When La2MnPt4Sn3 in P-4m2 is calculated with DFT (r2SCAN), the largest spin moment within a sphere is 4.11 μB.

When HfO2 in Pbcn is calculated with DFT (r2SCAN), the density is 9.51 g/cm³ and the cohesive energy is 7.79 eV/atom. In experiments on HfO2 (phase not stated), the cohesive energy is 7.815 eV per atom (heats of formation). In experiments on HfO2 (tetragonal, P42/nmc), the density is 10.01 g/cm³ (theoretical density).

We ran DFT (r2SCAN) on monoclinic SrLaAlS4 in P2_1/m, #11 and found that its hole mass (along b) is 0.30 m_e, its hole mass (at 8° from the normal to the bc plane) is 2.8 m_e and its hole mass (at 8° from c) is 9.3 m_e.

When orthorhombic SrIn2Bi2 in Cmcm, #63 is calculated with r2SCAN+rVV10, the mean Bader basin volume (Sr) is 20.7 Å³, the mean Bader basin volume (In) is 26.9 Å³ and the mean Bader basin volume (Bi) is 40.0 Å³.

When trigonal PbZn7S7Se in P3m1, #156 is calculated with PET-MAD-S 1.6 (machine-learned potential), the formation energy is -0.91 eV per atom.

When Zr5Ru4Co in P4/mmm (at 12 GPa) is calculated with DFT (r2SCAN), the lattice constant a is 3.194 Å, the lattice constant c is 15.77 Å, the density is 9.493 g/cm³, the mean distance to the nearest neighbour is 2.747 Å, the shortest distance from Zr to its first shell of neighbours is 2.709 Å and the longest distance from Zr to its first shell of neighbours is 3.194 Å.

When sodium-site holmium in cubic Cs2NaErCl6 in Fm-3m, #225 is calculated with r2SCAN+rVV10 with HSE06 band edges, the unpaired electrons outside 4f shells (charge +2) is 0.00, the unpaired electrons outside 4f shells (charge +1) is 1, the unpaired electrons outside 4f shells (charge 0) is 2 and the unpaired electrons outside 4f shells (charge -1) is 3.

When tetragonal Zr4TaN4 in I4/m, #87 is calculated with DFT (r2SCAN), the shear modulus is 143 GPa and the Young's modulus is 359 GPa.

When trigonal Sr3Pd2Zn2P4 in P-3m1, #164 is calculated with DFT (r2SCAN), the interband ε2 (3 eV) is 8.9 and the interband ε2 (5 eV) is 7.9.

When tetragonal Y4PS3 in I4/mmm, #139 is calculated with DFT (r2SCAN), the volume is 21.6 Å³ per atom.

We ran r2SCAN shifted to the HSE06 gap with spin–orbit coupling on hexagonal Te (tellurium) in P6_3mc, #186 and found that its refractive index at long wavelengths is 7.07, its electronic permittivity is 50.0, its refractive index at 589 nm is 4.06, its birefringence at long wavelengths is 0.577, its birefringence at 589 nm is 1.237 and its onset of direct absorption at 1 per μm is 0.33 eV. In the lab, Te (P3121) shows a size of the birefringence of 1.45 (single crystal). In the lab, Te (P3221) shows an electronic permittivity of 23 (in the basal plane, handbook value). In the lab, Te (trigonal, P3121) shows a refractive index of 4.8 (polycrystal, extrapolated to infinite wavelength).

We ran DFT-PBEsol on the (11-20) surface of In2GeSTe2 in P3m1 (6.2 Å film) and found that its surface energy is 0.30 J/m².

When trigonal Na2CoAgH6 in P-3m1, #164 is calculated with DFT (r2SCAN), the quadrupole coupling size (H) is 0.065 MHz and the highest NQR line (H) is 0.051 MHz.

When Ce on Ca's site in CaAlO(BO3) in Ccc2 is calculated with r2SCAN with HSE06 band edges (remark: further charges may be stable), the transition level above valence band (+2/+1) is 2.04 eV, the transition level below conduction band (+2/+1) is 4.55 eV, the transition level above valence band (+1/0) is 5.91 eV and the transition level below conduction band (+1/0) is 0.67 eV.

When Ag3NbS4 in I-43m is calculated with AM05 (remark: doubtful), the mean electronic relative permittivity is 11.48 and the long-wavelength refractive index (mean over directions) is 3.388.

When cubic Fe13Ge3 (111) in Pm-3m, #221 (terminated by half a plane of Fe over FeGe3) is calculated with DFT (r2SCAN), the work function is 4.21 eV.